Computed values

DFT-LDA gives monoclinic LiHgBr3 [C2/m] a volume of 26.9 Å³ per atom.
r²SCAN predicts that hexagonal Ca3AuAl3Si2 [P-62m] has a shear modulus of 60.5 GPa, a Young's modulus of 143 GPa, a Poisson ratio of 0.18, a density of 4.13 g/cm³, a hydrostatic bulk modulus of 73.4 GPa and a universal anisotropy index of 0.11.
HSE06+D3 gives Xe [P63/mmc] (at 2 GPa) a computed smallest direct gap of 7.530 eV. Experimentally, Xe (Fm-3m) at ambient pressure has an optical gap of 8.36 eV (n=1 exciton in VUV absorption).
r²SCAN+rVV10 gives monoclinic Rb3UPu2Te6 [C2/m] a hole mass (along a) of 1.9 m_e, a hole mass (along b) of 2.9 m_e and a hole mass (normal to the ab plane) of 37 m_e.
GGA-PBEsol gives the (021) face of orthorhombic Fe2Al2SiB6 [Cmmm] a work function of 4.76 eV.
r²SCAN gives orthorhombic Sr2Pd6InP [Pmmn] an electrons per atom (filled shells, Pd 4d) of 9.4, a band centre from the Fermi level (filled shells, Pd 4d) of -2.89 eV, an electrons per atom (filled shells, In 5s) of 1.3, a band centre from the Fermi level (filled shells, In 5s) of -6.08 eV, an electrons per atom (filled shells, In 5p) of 2.3 and a band centre from the Fermi level (filled shells, In 5p) of -2.42 eV.
r²SCAN gives BaTe3O7 [P21/c] an energy above hull of 0.0 meV/atom, a cohesive energy of 4.17 eV/atom, a density of 5.73 g/cm³ and a formation energy with spin-orbit coupling of -1.547 eV/atom.
HSE predicts that rhombohedral nickel stannate (NiSnO3) [R-3] (uniaxially strained by -2.25% along [11-20], zero transverse strain) has a lowest optical phonon at the zone centre (negative if imaginary) of 152.7 cm⁻¹.